HfTi2NiRh2Al3 (Amm2); DFT-r2SCAN; absorptive part of the interband relative permittivity at 0.5 eV 29; absorptive part of the interband relative permittivity at 0.75 eV 35; absorptive part of the interband relative permittivity at 1 eV 62; absorptive part of the interband relative permittivity at 1.25 eV 42; absorptive part of the interband relative permittivity at 1.5 eV 34; absorptive part of the interband relative permittivity at 2 eV 25
PtAu3 (C2/m); r2SCAN+SOC; D(E) averaged from about 0.2 eV below to about 0.2 eV above EF 0.402 states/eV per atom; Fermi-surface average of vF 7.308 10⁵ m/s
Al0.3125Ga0.6875As0.25Sb0.75/Al0.75Ga0.25Sb on InP0.625Sb0.375(001); HSE06 with spin–orbit coupling; valence band offset ΔEv (positive if lower in Al0.75Ga0.25Sb) 0.163 eV; calculated Eg(Al0.3125Ga0.6875As0.25Sb0.75) 0.694 eV; calculated Eg(Al0.75Ga0.25Sb) 1.378 eV
Sr2GdRuO6 (P21/c), (001) slab, terminated by 2 O over GdRu, from the bulk band edges; DFT-HSE06; conduction band minimum below the vacuum level 3.31 eV
La3Ir2Si2 (Cmcm); DFT-r2SCAN; Vzz(Si) -2.76 ×10²¹ V/m²; asymmetry parameter η of the Si EFG tensor 0.24
Ta3Pd2 (I4/mmm), under biaxial strain of -1% in the (001) plane; EAM (force field); lowest optical-branch frequency at the BZ center (negative for an imaginary mode) 88.43 cm⁻¹
HfZrCS (P63mc); DFT-r2SCAN; magnitude of e²qQ/h at the S site 4.82 MHz; highest ν_NQR(S) 2.41 MHz
EuRu2Ge2 (I4/mmm); DFT-r2SCAN; CIE L* 72; a* (CIELAB colour) 0.00; yellowness (b*) 2; C* value in CIELAB color space 2
I-42d MgSiAs2(110) on I-42d AgAlSe2(110); r2SCAN+rVV10; reversible work per unit area to separate the interface into two free surfaces 1.37 J/m²; shortest interatomic distance across the interface 2.36 Å; interface dipole energy -0.18 eV
alpha-Zn2V2O7; DFT-r2SCAN; mean atomic volume 13.2 Å³/atom; vs expt.: Zn2V2O7 (C2/m): volume = 12.71 Å³/atom (diffraction)
Na3Cu2FeO6 (C2/m), (20-1) surface; r2SCAN+U; E_surf 1.01 J/m²
Sn3C (P63mc); PET-MAD-S 1.6 (machine-learned potential); mean atomic volume 24.0 Å³/atom